DFT results

| Crystal | Symmetry | Case | measured | Theory | Result |
|---|---|---|---|---|---|
| Tl2PtCl6 | Fm-3m | - | - | HSE06 | calculated minimum vertical gap between the valence and conduction bands 2.59 eV |
| Al2WNb3C2 | P3m1 | - | - | PBEsol | lowest zone-center optical phonon frequency (negative if imaginary) 77.16 cm^-1; ρab (phonon-limited, 300 K) 12.72 μΩ·cm; ρc (phonon-limited, 300 K) 92.50 μΩ·cm; electron-phonon mass enhancement parameter λ 0.308; mean free path of electrons at 300 K 8.666 nm |
| beta-PbO | - | two-dimensional (2D) nanosheet, thickness 1 layer | - | MACE-MPA-0+D3(BJ) (machine-learned potential) | energy of cleavage 0.4 J/m2 |
| Al2LiB2 | R-3m | - | - | r2SCAN | E_f -0.1 eV atom⁻¹ |
| β-SnSe | - | - | SnSe (Fm-3m): volume 27.27 Å³/atom (diffraction) | rev-vdW-DF2 | atomic volume 27 Å³/atom |
| Al3PN2 | I-4m2 | - | - | PBEsol | lowest zone-center optical phonon frequency (negative if imaginary) 172.3 cm^-1 |
| PdLiH | P4/mmm | - | - | r2SCAN | e-ph-limited resistivity at 300 K, minimised over current direction 2.75 μΩ·cm; resistivity anisotropy ρ_max/ρ_min 1.71; r2SCAN electron-phonon resistivity at 77 K in the Ziman approximation 0.36 μΩ·cm; temperature coefficient of resistivity (TCR) due to electron-phonon scattering at 300 K, calculated with r2SCAN 0.537 % per K; Drude relaxation time at 300 K (r2SCAN) 28.1 fs; ħω_p (r²SCAN) 6.76 eV |
| ScCaKF6 | Imma | NM calculation | - | r2SCAN | E_f -4.0 eV atom⁻¹ |